Computed values

zinc-blende BP was studied in DFT-HSE06, where its calculated smallest valence-to-conduction band gap at the same k-point equals 4.360 eV. Measurements on BP (F-43m) find a smallest direct gap of 4.25 eV (film, photo- and electroreflectance).